DFT results

* K2SrTa2O7 in I4/mmm: HSE06 hybrid DFT computed minimum direct energy gap 4.13 eV, ρ_calc 6.15 g/cm^3, formation energy ΔEcp relative to the most competing phases -43 meV/atom
* Po2S in R3m: HSE06 hybrid DFT computed minimum direct energy gap 1.28 eV
* LiCuO in Cmme: HSE06 hybrid DFT computed minimum direct energy gap 2.74 eV
* ordered In0.2Al0.8Sb in I-4: r2SCAN meta-GGA computed minimum direct energy gap 1.62 eV
* BaLa2ZnO5 in I4/mcm: HSE06 hybrid DFT computed minimum direct energy gap 4.93 eV
* Li8GeO6 in P6_3cm: r2SCAN meta-GGA computed minimum direct energy gap 4.39 eV
* Tl2PdSe2 in Pbam: HSE06 hybrid DFT computed minimum direct energy gap 0.85 eV
* RbAuI4 in P2_1/c: HSE06 hybrid DFT computed minimum direct energy gap 1.89 eV, ρ_calc 4.83 g/cm^3, formation energy ΔEcp relative to the most competing phases -4 meV/atom
* ordered K0.2Na0.8Cl in I4/m: r2SCAN meta-GGA computed minimum direct energy gap 5.82 eV
* SrAl2Cl8 in C2/c: r2SCAN+rVV10 computed minimum direct energy gap 6.18 eV
* V2O5 in Pnma: HSE06 hybrid DFT computed minimum direct energy gap 3.73 eV [measured: V2O5 (Pmmn): smallest direct gap 2.3 eV (powder, diffuse reflectance)]
* RbHgF3 in P6_3/mmc: HSE06 hybrid DFT computed minimum direct energy gap 3.96 eV
* LiTl3Cl4 in I-43m: r2SCAN+rVV10 computed minimum direct energy gap 2.57 eV
* β-CsSnBr3: HSE06 hybrid DFT computed minimum direct energy gap 0.92 eV
* LiLa(CO3)2 in C2/c: HSE06 hybrid DFT computed minimum direct energy gap 6.99 eV
* RaNbVN4 in I4mm: r2SCAN meta-GGA computed minimum direct energy gap 0.19 eV
* ThZrO4 in P2_1/c: r2SCAN meta-GGA computed minimum direct energy gap 4.26 eV
* Rb2AuBr in P4/mmm: HSE06 hybrid DFT computed minimum direct energy gap 2.98 eV
* Be2GaPTe2 in P6_3mc: HSE06 hybrid DFT computed minimum direct energy gap 1.89 eV
* Zn4ThN4 in P-3m1: HSE06 hybrid DFT computed minimum direct energy gap 0.43 eV, ρ_calc 7.42 g/cm^3, formation energy ΔEcp relative to the most competing phases 173 meV/atom
* PO2 in R3, non-spin-polarized: HSE06 hybrid DFT computed minimum direct energy gap 6.77 eV, ρ_calc 2.06 g/cm^3 [measured: PO2 (phase not stated): density 2.54 g/cm³ (294 K, orthorhombic)]
* RbBiF6 in R-3: r2SCAN meta-GGA computed minimum direct energy gap 3.95 eV
* CaCl2-type CaBr2 in Pnnm: HSE06 hybrid DFT computed minimum direct energy gap 5.94 eV
* Cs3CoFeO5 in Pc: r2SCAN+rVV10 computed minimum direct energy gap 0.85 eV